Within HISS, RuPtO4 (Cmmm) (+1.2% biaxial strain in the (001) plane) (remark: doubtful: the run may have ended in a false, metastable or unconverged electronic or spin state) is found to have a softest optical mode frequency at q = 0 (negative if unstable) of -940.7 cm^-1.
Nb2Fe4O9 (Cc) was studied in r²SCAN+U, where its elastic stiffness constant C46 equals 0.2 GPa.
Within r²SCAN+rVV10, Rb2NaAcCl6 (P21/c) is found to have an unsigned quadrupole coupling constant (QCC) of Na of 0.377 MHz, a highest pure quadrupole resonance frequency of sodium of 0.209 MHz, an EFG Vzz (Ac) of -2.44 ×10²¹ V/m² and a ηQ(Ac) of 0.57.
A substitutional Zn impurity at the Hg site (site 1 of 2) in Hg6BeTe7 (R3) (1/12 substitution) was studied in GW (G0W0 from HSE06), where its computed widest band gap in the vicinity of the Fermi level equals 0.553 eV and its computed HOMO-LUMO energy gap ΔEHL equals 0.553 eV.
Within HSE06, Ba6Te3SeS2 (C2/m) is found to have a computed direct band gap of 2.71 eV, a computed band gap with SOC of 2.10 eV and a computed lowest direct energy gap with spin–orbit effects of 2.55 eV.
Al3In3Ag2 (R32) was studied in r²SCAN+SOC, where its computed band gap Eg equals 0.00 eV.
Within r²SCAN, the (10-10) surface of Ba3MgSb2O9 (P63/mmc) (ending in half a plane of Ba2Mg2 over O) is found to have a surface energy per unit area of 1.07 J m-2.
K4P4O12·2H2O (P-1) was studied in r²SCAN+SOC, where its valence-band spin splitting equals 0.00 meV, its valence-band spin-splitting coefficient α equals 0.00 eV Å, its SOC-induced conduction-band spin splitting equals 0.00 meV and its conduction-band spin-splitting constant α equals 0.00 eV Å.
A substitutional Sr impurity at the Ag site in Ga2AgAsSe2 (I-4m2) (defect formation energy minimized over growth conditions) was studied in r²SCAN+rVV10 with HSE06 band edges, where its defect formation energy at mid-gap equals 1.65 eV.
Within HSE06, InAlGa4N6 (Cmmm) (uniaxial strain ∥ [001]: +1.6%, transverse dimensions constant) is found to have a softest optical mode frequency at q = 0 (negative if unstable) of -88.00 cm^-1.
A Zn–C defect pair (Zn_Ga–C_As) in CuAu-type GaInAs2 (ordered alloy phase) was studied in r²SCAN, where its ΔE relative to the closest pair (lowest found, q = -2, d = 4.84 Å) equals -0.15 eV and its ΔE relative to the closest pair (lowest found, q = -2, d = 5.01 Å) equals -0.14 eV.
A neutral Ir vacancy (4-fold site) in Ir3MnLa2Si4 (P-4m2) (30-atom supercell, referenced to the pure elements) was studied in MS1 (remark: doubtful: it includes the strain energy of another functional's geometry), where its energy of formation equals 2.31 eV.
Within r²SCAN+U, KMnCl3·2H2O (P-1) is found to have an elastic stiffness constant C44 of 6.1 GPa, an elastic stiffness constant C55 of 8.0 GPa, an elastic stiffness constant C66 of 7.3 GPa, an elastic stiffness constant C14 of 1.6 GPa, an elastic stiffness constant C15 of 0.6 GPa and an elastic stiffness constant C16 of -1.6 GPa.
VAgCs2S4 (Fddd) was studied in r²SCAN+rVV10, where its phonon contribution to the Helmholtz free energy (T = 50 K) equals 31 meV/atom, its phonon contribution to the Helmholtz free energy (T = 100 K) equals 25 meV/atom, its phonon contribution to the Helmholtz free energy (T = 200 K) equals 0.0 meV/atom, its phonon contribution to the Helmholtz free energy (T = 298 K) equals -36 meV/atom, its phonon contribution to the Helmholtz free energy (T = 600 K) equals -186 meV/atom and its phonon contribution to the Helmholtz free energy (T = 1000 K) equals -444 meV/atom.
Within r²SCAN, PrSbO4 (P21/c) is found to have a static εr of 15.1.
Al6PtDy2Si4 (R-3m) was studied in r²SCAN, where its small-sphere absorption in water over the 400–700 nm range equals 13 μm²/μm³ and its small-sphere absorption in water over the 700–1350 nm range equals 5.6 μm²/μm³.
Within r²SCAN, a substitutional La impurity at the Sr site in VSr2PO7 (Cm) (1/6 substitution) is found to have a cell length a of 7.413 angstrom, a length of lattice vector b of 9.635 angstrom, a lattice constant c of 4.875 angstrom, a doped-site bond distance d_avg, averaged over the 6 nearest neighbours of 2.426 angstrom and a ΔV_atom/V_atom of -0.229 %.
ZnPtSr2 (Amm2) was studied in r²SCAN, where its reflectance at 450 nm equals 43 %, its reflectance at 550 nm equals 50 %, its reflectance at 633 nm equals 49 % and its reflectance at 650 nm equals 48 %.
Within HSE06, a substitutional Al impurity at the Si site in dibarium trisilicate (P21) (Wyck. 2a, frac. coords. 0.47 0.53 0.81) is found to have a (−1/0) thermodynamic transition level above the valence band edge of 1.20 eV and a (−1/0) thermodynamic transition level below the conduction band edge of 5.09 eV.
Within r²SCAN+rVV10, Pb3US6 (P21/c) is found to have an E_above_hull of 64 meV/atom, a cohesive energy of 4.27 eV atom⁻¹, a theoretical density of 6.73 g/cc and a ΔEf with SOC of -0.836 eV atom⁻¹.
Within r²SCAN, Ti11Ba4O26 (P1) is found to have an electron Fröhlich parameter αe of 5.55 and an average longitudinal optical (LO) phonon energy of 76 meV.
Sn2Ca2SiP (P4mm) was studied in PET-MAD-S 1.6 (machine-learned potential), where its enthalpy of formation equals -0.50 eV atom⁻¹.
FeSn2 (I4/mcm) was studied in WC, where its density of states N(E) averaged over approximately EF ± 0.2 eV equals 0.526 states/eV per atom, its spin polarization around the Fermi energy equals -20.91 % and its max. atomic spin moment ms equals 1.663 μB. In experiments on it, the ordered moment is 1.7 μB (for Fe, 5 K, magnetic structure in MAGNDATA).
A neutral N vacancy in In2Zr4N (I41/amd) (nitrogen-rich environment) was studied in r²SCAN, where its energy of formation equals 4.20 eV.
Within r²SCAN+U, Ba2CoSbO6 (I4/mmm) (at 600 K) is found to have a frequency at 50% cumulative lattice thermal conductivity for 100 nm grains of 89 cm^-1 and a frequency at 90% cumulative lattice thermal conductivity for 100 nm grains of 317 cm^-1.
Mo2WNbB4 (Amm2) was studied in r²SCAN, where its computed band gap with SOC equals 0.00 eV.
IrFeO4 (P2/c) was studied in r²SCAN+U, where its N(EF) with SOC equals 0.41 per eV per atom.
Rh5CoV2 (Pbam) was studied in r²SCAN, where its V 3d PDOS per atom integrated over occupied states equals 3.8, its centre of gravity of the occupied V 3d states with respect to the Fermi energy equals -2.48 eV, its Co 3d PDOS per atom integrated over occupied states equals 7.7, its centre of gravity of the occupied Co 3d states with respect to the Fermi energy equals -2.40 eV, its Rh 4d PDOS per atom integrated over occupied states equals 8.2 and its centre of gravity of the occupied Rh 4d states with respect to the Fermi energy equals -3.22 eV.
C10H11F3O2S (P21) was studied in r²SCAN+rVV10, where its cell volume per atom equals 9.6 Å^3/atom.
Within r²SCAN, Tb2CrN4 (P21/m) is found to have a me* along b of 1.0 mₑ, an effective electron mass at 3° to the c direction of 1.5 mₑ and an electron effective mass m* along a direction tilted 3° from the reciprocal axis a* of 4.5 mₑ.
Within r²SCAN, CuYS2 (C2/m) is found to have a bulk modulus B of 70 GPa.
HfGeS (I4/mmm) was studied in r²SCAN, where its small-sphere absorption in water over the 400–700 nm range equals 11 μm²/μm³ and its small-sphere absorption in water over the 700–1350 nm range equals 8.5 μm²/μm³.